Crystal & Symmetry & System & Theory & Remark & Result & observed \\
\hline
MoCs$_2$OI$_5$ & #107 & - & DFT (r2SCAN) & not the ground state & m$_h$* (harmonic average over directions) 0.845 mₑ; largest atomic spin magnetic moment 0.465 μB & - \\
Al$_3$AgAs$_2$Te$_2$ & #115 & temperature: 300 & r2SCAN+rVV10 & - & c-axis lattice thermal conductivity at 300 K from the Boltzmann transport equation with r2SCAN 1.04 W/(m·K) & - \\
Al$_3$InP$_3$Sb & #25 & +3% (001) biaxial strain, out-of-plane dimension fixed & hybrid DFT (HSE06) & - & minimum optical phonon frequency ω$_{min}$ at the Γ point (imaginary modes negative) 69.31 1/cm & - \\
Cr$_8$N & #136 & - & r2SCAN + SOC & - & MCA constant 0.13 MJ/m³; MAE 0.011 meV per magnetic atom & - \\
huntite-type YAl$_3$B$_4$O$_{12}$ (10$\bar{1}$1) surface & - & outermost layer O, subsurface O and B, from the bulk band edges & hybrid DFT (HSE06) & - & surface electron affinity 1.23 eV & - \\
TlBiTe2 & R3m & - & HISS & - & computed band gap 1.02 eV & - \\
Zn$_3$PtY & #63 & - & DFT (r2SCAN) & - & R at λ = 450 nm 44 %; R at λ = 550 nm 67 %; R at λ = 633 nm 74 %; R at λ = 650 nm 75 % & - \\
CdGdCsTe$_3$ & #63 & - & r2SCAN+rVV10 & - & mean force-constant self-term for Cs 24 N/m; mean force-constant self-term for Gd 87 N/m; mean force-constant self-term for Cd 81 N/m; mean force-constant self-term for Te 80 N/m & - \\
orthorhombic GeS & - & - & r2SCAN+rVV10 and r2SCAN & - & centre wavenumber of the strongest Raman band 242 1/cm; percentage contribution of the strongest mode to the total integrated Raman intensity 47; differential Raman cross section per unit volume of the strongest line 17000 ×10⁻⁹ per cm per sr; Raman efficiency (total) 36000 ×10⁻⁹ per cm per sr; Tr(ε$_∞$)/3 10.62 & electronic permittivity 14.8 (along c) \\
ordered Hf$_{0.5}$Ti$_{0.5}$O$_2$ & #119 & - & r2SCAN+D3(BJ)-ATM & - & enthalpy of formation -3.54 eV/atom & HfTiO4 (orthorhombic alpha-PbO2 type, disordered, Pbcn): formation enthalpy -2034 kJ/mol (powder, 298 K, oxide-melt solution calorimetry with tabulated oxide enthalpies) \\
Mg4Se3S & Pmn21 & (010) surface, ending in Mg2SeS over Mg2Se2 & r2SCAN+rVV10 & - & outward displacement of the outermost Mg atoms relative to the slab centre -0.50 Å; outward displacement of the outermost S atoms relative to the slab centre 0.06 Å; outward displacement of the outermost Se atoms relative to the slab centre 0.21 Å & - \\
BiSnIn & #216 & - & PET-OMAD-S (machine-learned potential) & - & volume 31.3 Å³ per atom & - \\
Pd3In2 & P63/mmc & - & DFT (r2SCAN) & - & Pd 4d PDOS at E$_F$ (states/eV/Pd atom) 0.14; In 5s PDOS at E$_F$ (states/eV/In atom) 0.053; In 5p PDOS at E$_F$ (states/eV/In atom) 0.30 & - \\
RuCa$_2$SbO$_6$ & #12 & - & MACE-MPA-0 (machine-learned potential) & - & enthalpy of formation -2.07 eV/atom & - \\
BaGeTeO$_6$ & #188 & - & DFT (r2SCAN) & - & band-gap shift per unit pressure 49.5 meV/GPa; computed volume deformation potential of the band gap a$_V$ -4.92 eV; computed volume deformation potential of the minimum direct band gap -6.00 eV; bulk modulus of elasticity 99.3 GPa & - \\
PbS & #63 & V$_{Pb}$ & hybrid DFT (HSE06) & - & E(0/+2) - E$_{VBM}$ 0.59 eV; E$_{CBM}$ - E(0/+2) 1.03 eV; E(−2/0) - E$_{VBM}$ 0.59 eV; E$_{CBM}$ - E(−2/0) 1.02 eV & - \\
CrBeDy$_3$S$_7$ & #173 & at T = 300 K & DFT (r2SCAN) & - & phonon thermal conductivity in the a direction inside one 100 nm grain 1.0 W/(m·K); lattice thermal conductivity κ$_L$ of an individual 100 nm crystallite along the b axis 1.0 W/(m·K); κ$_L$ along c in a single 100 nm grain 2.3 W/(m·K) & - \\
UIn$_2$Br$_4$Cl$_2$ & #12 & - & r2SCAN+U & - & effective mass of electrons 27.00 mₑ & - \\
Rb2TlNpSe4 & P2/m & - & r2SCAN+rVV10 & - & per-atom electron population of the occupied Np(5f) states 4.1; occupied Np 5f band centre relative to E$_F$ -0.77 eV; per-atom electron population of the occupied Se(4p) states 4.7; occupied Se 4p band centre relative to E$_F$ -2.16 eV & - \\
AgCuCdSnSe4 & I-4 & - & r2SCAN+rVV10 & - & phonon band center 128 1/cm; Debye temperature θ$_D$ from the average phonon frequency 245 K; widest phononic band gap 21 1/cm; vibrational zero-point energy 23.7 meV per atom; specific heat at constant volume at 298 K 0.267 J/(g K) & - \\
CeLi$_3$Sb$_2$ & #164 & - & DFT (r2SCAN) & - & one-dimensional rms displacement of Li atoms at 298 K 0.147 Å; one-dimensional rms displacement of Ce atoms at 298 K 0.089 Å; one-dimensional rms displacement of Sb atoms at 298 K 0.093 Å & - \\
Cm$_3$Os$_2$O$_{10}$ & #2 & - & DFT (r2SCAN) & - & mean atomic basin volume of curium from Bader analysis 16.6 Å^3; average QTAIM atomic volume of Os 9.8 Å^3; average QTAIM atomic volume of O 11.9 Å^3 & - \\
CdRb$_2$O$_2$ & #72 & - & DFT (r2SCAN) & - & density ρ 4.920 g/cm³; mean nearest-neighbor separation 2.446 Å; lattice parameter a 6.482 Å; unit cell dimension b 10.88 Å; unit cell dimension c 6.038 Å; average nearest-neighbor distance at the 4-coordinate Cd site 2.232 Å & - \\
tetragonal beta-Bi$_2$O$_3$ & - & self-localized electron & DFT (r2SCAN) & no self-trapped carrier was found & polaron self-trapping energy 0.00 eV & - \\
CrMnRhGa & F-43m & - & DFT (r2SCAN) & - & Cr 3d PDOS at E$_F$ (states/eV/Cr atom) 0.62; Mn 3d PDOS at E$_F$ (states/eV/Mn atom) 0.18; Rh 4d PDOS at E$_F$ (states/eV/Rh atom) 0.26; Ga 4s PDOS at E$_F$ (states/eV/Ga atom) 0.028; Ga 4p PDOS at E$_F$ (states/eV/Ga atom) 0.25 & - \\
Mn$_2$P$_3$ & #12 & - & DFT (r2SCAN) & - & 44 component of the elastic stiffness tensor in Voigt notation 80.5 GPa; 55 component of the elastic stiffness tensor in Voigt notation 116 GPa; 66 component of the elastic stiffness tensor in Voigt notation 131 GPa; 15 component of the elastic stiffness tensor in Voigt notation 41.6 GPa; 25 component of the elastic stiffness tensor in Voigt notation -13.1 GPa; 35 component of the elastic stiffness tensor in Voigt notation 13.9 GPa & - \\
Bi$_2$PdMg & #156 & - & r2SCAN+rVV10 & - & enthalpy of formation -0.32 eV/atom & - \\
TaSbF$_{10}$ & #2 & - & r2SCAN+rVV10 & - & electric field gradient V$_{zz}$ at Ta -33.5 ×10²¹ V/m²; Ta quadrupolar asymmetry parameter η$_Q$ 0.41; unsigned quadrupole coupling constant (QCC) of Ta 2565 MHz; max. NQR freq. (Ta) 540 MHz; electric field gradient V$_{zz}$ at Sb -10.6 ×10²¹ V/m²; Sb quadrupolar asymmetry parameter η$_Q$ 0.75 & - \\
ordered Ge$_{0.5}$Si$_{0.5}$O$_2$ & #152 & O$_{i}$ & r2SCAN with HSE06 band edges & - & E(0/+1) - E$_{VBM}$ 1.46 eV; E$_{CBM}$ - E(0/+1) 5.04 eV; E(−1/0) - E$_{VBM}$ 3.59 eV; E$_{CBM}$ - E(−1/0) 2.92 eV; E(−2/−1) - E$_{VBM}$ 4.14 eV; E$_{CBM}$ - E(−2/−1) 2.36 eV & - \\
AuP & #74 & at T = 300 K & DFT (r2SCAN) & - & median speed of the phonons responsible for heat conduction along the easiest heat-flow direction 1.7 km/s; median heat-carrier lifetime in the most thermally conductive direction 46 ps & - \\
amorphous HfSiO4 & - & V on Hf's site, mean over sites, Fermi level at the valence band's top, against bcc V and hcp Hf & DFT (r2SCAN) & the same calculation in HSE06 failed its lab check; a learned potential made the glass & formation energy for q = +1 2.09 eV; formation energy for q = 0 3.59 eV; formation energy for q = -1 6.25 eV; formation energy for q = -2 10.49 eV & - \\
BiKO$_2$ & #15 & - & DFT (r2SCAN) & - & nearest-neighbour Bi–O distance 2.09 Å; nearest-neighbour K–O distance 2.70 Å & - \\